First-principles data

compound	space group	case	theory	remark	top zone-centre optical mode [cm-1]	experiment
BiSbTeS2	R-3m, #166	-	r2SCAN+rVV10	without LO-TO splitting	253	-
vanadium dioxyfluoride	Cc, #9	-	r2SCAN	without LO-TO splitting	1047	-
B2 RuZr	Pm-3m, #221	biaxially strained by -3% in the (001) plane	PET-MAD-S 1.6 (machine-learned potential)	without LO-TO splitting	192	-
sodium titanium disulfide	R-3m, #166	-	PBEsol	without LO-TO splitting	397	-
Al4AsSb3	P-4m2, #115	-	PBEsol	without LO-TO splitting	345	-
rock-salt CaO	Fm-3m	-1.6% uniaxial strain along [111]	PBEsol	without LO-TO splitting	283	unstrained CaO (Fm-3m): highest zone-centre phonon 295 cm⁻¹ (infrared dielectric response)
AlWZrC	P-6m2, #187	-	PBEsol	without LO-TO splitting	657	-
antifluorite magnesium silicide	-	-	r2SCAN+rVV10	without LO-TO splitting	287	highest zone-centre phonon 267 cm⁻¹ (at 300 K)